[r²SCAN] CaAuAs in P63/mmc (remark: metallic, and in good metals electrons carry most of the heat): B/G = 2.15, longitudinal sound velocity v_L = 3.81 km/s, shear sound velocity = 2.04 km/s, mean acoustic wave velocity = 2.28 km/s, Debye characteristic temperature = 241 K, theoretical minimum κ_L = 0.55 W/(m K)
[LDA] GeSn2 in P3m1, no. 156: density of electronic states g(E) within roughly 0.4 eV on either side of the Fermi level = 0.136 states/eV per atom
[SCAN] YAB (YAl3(BO3)4) in R32, no. 155: C33 = 279 GPa, C44 = 76.5 GPa, C66 = 104 GPa; vs lab value: C33 = 270.9 GPa (295 K, ultrasonic pulse-echo), C44 = 74.9 GPa (295 K, ultrasonic pulse-echo)
[r²SCAN+SOC] AgAuS in P21/m (remark: The undoped crystal's own electrons and holes change the coefficient by 10 μV/K or more up to 10¹⁸ per cm³ at 600 K and up to 10¹⁹ at 900 K, and the second set's often at heavier doping and lower temperature too. Those values, of which some even have their sign reversed, hang on the gap, and on giving electrons and holes the same relaxation time. r2SCAN usually makes a gap too narrow. HSE06 gives these bands a gap of 0.75 eV): thermopower of the undoped material at 300 K assuming DOS-proportional scattering = -541 uV/K, thermopower of the undoped material at 600 K assuming DOS-proportional scattering = -314 uV/K, thermopower of the undoped material at 900 K assuming DOS-proportional scattering = -229 uV/K